Computed values

crystal	symmetry	method	calculated minimum direct band gap [eV]	measured
monoclinic Zn₂Ba₂PAsO	Cm	hybrid DFT (HSE06)	1.600	-
orthorhombic Al₂GaN₃	Imm2	DD-PBE0	5.045	Al2GaN3 (alloy, P63mc): band gap 4.87 eV (film, optical transmittance and reflectance)